Task: estimate the r2SCAN result for BaCr2SnS5 (P-1).
Answer: energy of formation -1.21 eV/atom

Q: What does r2SCAN give for Sr2Pd5As3 (Ibam)?
A: The energy of formation is -0.78 eV/atom.

Task: estimate the r2SCAN result for CuSeS (P213).
Answer: energy of formation -0.14 eV/atom

Task: estimate the PBEsol result for Ba2MgSeO6 (Fm-3m).
Answer: energy of formation -2.19 eV/atom

Q: What does r2SCAN+rVV10 give for SnVO3F (C2/c)?
A: The energy of formation is -2.40 eV/atom.

Task: estimate the r2SCAN result for LaPdCuGa (R3m).
Answer: energy of formation -0.61 eV/atom

Q: What does LDA give for RbKPb2Sb2 (P4mm) (remark: doubtful: it includes the strain energy of another functional's geometry)?
A: The energy of formation is -0.24 eV/atom.

Q: What does r2SCAN give for ZrO(SeO4) (C2/c)?
A: The energy of formation is -1.89 eV/atom.

Q: What does r2SCAN give for Sr7CaTa32O88 (P312)?
A: The energy of formation is -3.22 eV/atom.

Q: What does r2SCAN+rVV10 give for Sc4FePd2Zn (R-3m)?
A: The energy of formation is -0.51 eV/atom.

Task: estimate the r2SCAN result for Rb3CeF7 (Cm).
Answer: energy of formation -3.50 eV/atom

Task: estimate the r2SCAN result for K2TcO4 (C2/m).
Answer: energy of formation -1.85 eV/atom

Task: estimate the r2SCAN result for SrSi2 (strontium disilicide) (P63/mmc).
Answer: energy of formation -0.39 eV/atom
Experiment gives SrSi2 (I41/amd) a formation enthalpy of -120.9 kJ/mol, or -0.4177 eV/atom (298 K, Knudsen effusion mass spectrometry and weight loss).

Task: estimate the r2SCAN result for In3O3(PO4) (R3m).
Answer: energy of formation -2.00 eV/atom

Q: What does PET-MAD-S 1.6 (machine-learned potential) give for K3AgZn2Se4 (Cm)?
A: The energy of formation is -0.99 eV/atom.

Q: What does LDA give for Ca2Co4Si2GeSb (Amm2) (remark: doubtful: it includes the strain energy of another functional's geometry)?
A: The energy of formation is -0.60 eV/atom.

Q: What does r2SCAN-L give for Zr2TeSe (P21/c) (superlattice with a 2 + 2 repeat) (remark: doubtful: it includes the strain energy of another functional's geometry)?
A: The energy of formation is -1.14 eV/atom.

Task: estimate the r2SCAN result for double perovskite Nd2MgIrO6.
Answer: energy of formation -2.73 eV/atom

Q: What does vdW-DF3-opt2 give for Rb2NbBr2I4 (C2/m) (remark: doubtful: it includes the strain energy of another functional's geometry)?
A: The energy of formation is -1.36 eV/atom.

Q: What does r2SCAN+rVV10 give for Rb2CeSnS4 (P2/m)?
A: The energy of formation is -1.49 eV/atom.

Q: What does r2SCAN give for Ba2Zn5O7 (Pmn21)?
A: The energy of formation is -1.96 eV/atom.

Task: estimate the r2SCAN+rVV10 result for C4H8Cl3NO (Cc).
Answer: energy of formation -0.33 eV/atom

Q: What does MS2 give for scheelite-type barium molybdate (remark: doubtful: it includes the strain energy of another functional's geometry)?
A: The energy of formation is -2.56 eV/atom.
In experiments on it, the formation enthalpy is -370 kcal/mol (298 K).

Q: What does r2SCAN give for Sc3Zr5N8 (R-3m)?
A: The energy of formation is -2.04 eV/atom.